Simulation summary

Calculations on Ti2Ru5GeB2 in P4/mbm with r2SCAN yield a bare conduction-electron plasma energy Ep of 3.35 eV, a lowest principal unscreened plasma frequency of 2.06 eV, a solar absorptance of an opaque sample of 47 %, a daylight transmittance of a 10 nm film of 15 %, a hyperbolic window width of 0.00 eV and an average imaginary part of the interband relative permittivity (800–2500 nm) of 19.

Calculations on Li₂Sb in P-62c with r2SCAN yield a bare conduction-electron plasma energy Ep of 2.85 eV, a lowest principal unscreened plasma frequency of 0.54 eV, a lowest plasmon energy of 13.29 eV, a threshold photon energy ħω_ib for interband absorption of 0.42 eV and a solar absorptance of an opaque sample of 61 %.

Calculations on In₅AgZr₄ in P4/mmm with r2SCAN yield a bare conduction-electron plasma energy Ep of 4.46 eV, a lowest principal unscreened plasma frequency of 3.34 eV, a lowest plasmon energy of 14.02 eV, a solar absorptance of an opaque sample of 46 %, a daylight transmittance of a 10 nm film of 23 % and a hyperbolic window width of 0.00 eV.

Calculations on InCuZr₂ in I4/mmm with r2SCAN yield a bare conduction-electron plasma energy Ep of 2.70 eV, a lowest principal unscreened plasma frequency of 2.62 eV, a lowest plasmon energy of 14.57 eV, a solar absorptance of an opaque sample of 45 %, a daylight transmittance of a 10 nm film of 29 % and a hyperbolic window width of 0.00 eV.

With r2SCAN, we obtain for La4Pd12Si in Im-3m a bare conduction-electron plasma energy Ep of 3.36 eV, a lowest plasmon energy of 10.62 eV, a solar absorptance of an opaque sample of 51 %, a daylight transmittance of a 10 nm film of 25 % and an average imaginary part of the interband relative permittivity (800–2500 nm) of 23.

With r2SCAN, we obtain for WV₂Nb in P4/mmm a bare conduction-electron plasma energy Ep of 6.18 eV, a lowest principal unscreened plasma frequency of 5.11 eV, a lowest plasmon energy of 11.16 eV, a solar absorptance of an opaque sample of 34 %, a daylight transmittance of a 10 nm film of 17 % and a hyperbolic window width of 0.00 eV.

Calculations on Rh₃NbTi₂ in P4/mmm with r2SCAN yield a bare conduction-electron plasma energy Ep of 4.46 eV, a lowest principal unscreened plasma frequency of 3.29 eV, a lowest plasmon energy of 11.41 eV, a solar absorptance of an opaque sample of 39 %, a daylight transmittance of a 10 nm film of 20 % and a hyperbolic window width of 0.00 eV.

Calculations on Fe6CoRu in R-3m with r2SCAN yield a bare conduction-electron plasma energy Ep of 3.48 eV, a lowest principal unscreened plasma frequency of 3.22 eV, a lowest plasmon energy of 15.75 eV, a plasmonic quality factor −ε1/ε2 at 633 nm of 0.21, a solar absorptance of an opaque sample of 37 % and a daylight transmittance of a 10 nm film of 20 %.

Calculations on Ag₅Pt in Cm with r2SCAN yield a bare conduction-electron plasma energy Ep of 7.00 eV, a lowest principal unscreened plasma frequency of 6.63 eV, a plasmonic quality factor −ε1/ε2 at 633 nm of 0.81, a solar absorptance of an opaque sample of 28 %, a daylight transmittance of a 10 nm film of 34 % and a hyperbolic window width of 0.00 eV.

Calculations on SnIn₄AgS₈ in R3m with r2SCAN yield a bare conduction-electron plasma energy Ep of 2.04 eV, a lowest principal unscreened plasma frequency of 1.84 eV, a lowest plasmon energy of 16.08 eV, a threshold photon energy ħω_ib for interband absorption of 0.50 eV, a solar absorptance of an opaque sample of 78 % and a daylight transmittance of a 10 nm film of 81 %.

Calculations on LaPt3Ge in Cmcm with r2SCAN yield a bare conduction-electron plasma energy Ep of 3.67 eV, a lowest principal unscreened plasma frequency of 2.64 eV, a lowest plasmon energy of 12.52 eV, a solar absorptance of an opaque sample of 43 %, a daylight transmittance of a 10 nm film of 26 % and a hyperbolic window width of 0.00 eV.

Calculations on IrHfSc in Pnma with r2SCAN yield a bare conduction-electron plasma energy Ep of 2.84 eV, a lowest principal unscreened plasma frequency of 2.24 eV, a lowest plasmon energy of 13.20 eV, a solar absorptance of an opaque sample of 50 %, a daylight transmittance of a 10 nm film of 27 % and a hyperbolic window width of 0.00 eV.

With r2SCAN, we obtain for Ir₄Ca₂Ge₃Si in P-4m2 a bare conduction-electron plasma energy Ep of 4.12 eV, a lowest principal unscreened plasma frequency of 2.22 eV, a lowest plasmon energy of 18.60 eV, a plasmonic quality factor −ε1/ε2 at 633 nm of 0.26, a solar absorptance of an opaque sample of 41 % and a daylight transmittance of a 10 nm film of 31 %.

Calculations on Ru₆HfSc₅ in Immm with r2SCAN yield a bare conduction-electron plasma energy Ep of 6.47 eV, a lowest principal unscreened plasma frequency of 6.20 eV, a lowest plasmon energy of 11.38 eV, a solar absorptance of an opaque sample of 41 %, a daylight transmittance of a 10 nm film of 32 % and a hyperbolic window width of 0.00 eV.

Calculations on BaRuIrB2 in I-4m2 with r2SCAN yield a bare conduction-electron plasma energy Ep of 3.49 eV, a lowest principal unscreened plasma frequency of 1.32 eV, a lowest plasmon energy of 12.36 eV, a solar absorptance of an opaque sample of 63 %, a daylight transmittance of a 10 nm film of 41 % and a hyperbolic window width of 0.36 eV.

Calculations on ZnIrRhZr in F-43m with r2SCAN yield a bare conduction-electron plasma energy Ep of 2.69 eV, a lowest plasmon energy of 14.57 eV, a plasmonic quality factor −ε1/ε2 at 633 nm of 0.15, a solar absorptance of an opaque sample of 43 %, a daylight transmittance of a 10 nm film of 27 % and an average imaginary part of the interband relative permittivity (800–2500 nm) of 49.

Calculations on In₆TlNa₂ in R-3m with r2SCAN yield a bare conduction-electron plasma energy Ep of 4.95 eV, a lowest principal unscreened plasma frequency of 4.43 eV, a lowest plasmon energy of 10.76 eV, a plasmonic quality factor −ε1/ε2 at 633 nm of 1.2, a solar absorptance of an opaque sample of 22 % and a daylight transmittance of a 10 nm film of 19 %.

With r2SCAN, we obtain for Co₇Fe in Immm a bare conduction-electron plasma energy Ep of 7.78 eV, a lowest principal unscreened plasma frequency of 7.32 eV, a lowest plasmon energy of 15.47 eV, a plasmonic quality factor −ε1/ε2 at 633 nm of 0.05, a solar absorptance of an opaque sample of 30 % and a daylight transmittance of a 10 nm film of 28 %.

Calculations on Y6MgZn2 in Immm with r2SCAN yield a bare conduction-electron plasma energy Ep of 1.64 eV, a lowest principal unscreened plasma frequency of 1.28 eV, a lowest plasmon energy of 12.26 eV, a plasmonic quality factor −ε1/ε2 at 633 nm of 0.54, a solar absorptance of an opaque sample of 40 % and a daylight transmittance of a 10 nm film of 37 %.

Calculations on GaY₄Ge₃ in Pmm2 with r2SCAN yield a bare conduction-electron plasma energy Ep of 3.48 eV, a lowest principal unscreened plasma frequency of 1.89 eV, a lowest plasmon energy of 14.56 eV, a solar absorptance of an opaque sample of 53 %, a daylight transmittance of a 10 nm film of 31 % and a hyperbolic window width of 0.00 eV.

Calculations on yttrium hexaboride in Pm-3m with r2SCAN yield a bare conduction-electron plasma energy Ep of 5.88 eV, a lowest plasmon energy of 1.90 eV, an above-plasmon transparency window width of 0.21 eV, a solar absorptance of an opaque sample of 42 %, a daylight transmittance of a 10 nm film of 79 % and an average imaginary part of the interband relative permittivity (800–2500 nm) of 1.2. When it is measured, the plasma energy is 5.2 eV (by optical spectroscopy, on a single crystal).

With r2SCAN, we obtain for La2NiN in Cmcm a bare conduction-electron plasma energy Ep of 3.42 eV, a lowest principal unscreened plasma frequency of 1.62 eV, a lowest plasmon energy of 10.94 eV, a solar absorptance of an opaque sample of 49 %, a daylight transmittance of a 10 nm film of 32 % and a hyperbolic window width of 0.00 eV.

With r2SCAN, we obtain for Au₃Ca₅ in P6₃/mcm a bare conduction-electron plasma energy Ep of 3.20 eV, a lowest principal unscreened plasma frequency of 3.02 eV, a lowest plasmon energy of 3.59 eV, an above-plasmon transparency window width of 0.00 eV, a plasmonic quality factor −ε1/ε2 at 633 nm of 1.3 and a solar absorptance of an opaque sample of 29 %.

Calculations on SnCuRu₂Sc₄ in R-3m with r2SCAN yield a bare conduction-electron plasma energy Ep of 3.63 eV, a lowest plasmon energy of 13.63 eV, a solar absorptance of an opaque sample of 45 %, a daylight transmittance of a 10 nm film of 31 %, a hyperbolic window width of 0.00 eV and an average imaginary part of the interband relative permittivity (800–2500 nm) of 36.